Calculated properties

ordered LuOI<sub>0.5</sub>Br<sub>0.5</sub> [No. 25] by rev-vdW-DF2 → volume 24.2 Å³ per atom
CaIn<sub>4</sub>Sn<sub>3</sub> [No. 123] by GGA-PBE → volume 27.5 Å³ per atom
GdMg<sub>3</sub> [No. 225] by r²SCAN+rVV10 → volume 24.4 Å³ per atom; vs measured: volume = 24.41 Å³/atom (diffraction)
TaOIBr [No. 12] by r²SCAN+rVV10 → volume 24.5 Å³ per atom
ordered Zn<sub>0.75</sub>Cd<sub>0.25</sub>Se [No. 8] by GGA-PBEsol → volume 23.8 Å³ per atom
Y<sub>2</sub>MnRuO<sub>6</sub> [No. 14] by r²SCAN → volume 11.1 Å³ per atom
Tl<sub>2</sub>I<sub>4</sub>O<sub>3</sub> [No. 8], without spin polarization by r²SCAN+rVV10 → volume 28.9 Å³ per atom
ZrScRu<sub>2</sub> [No. 123] by LDA → volume 16.0 Å³ per atom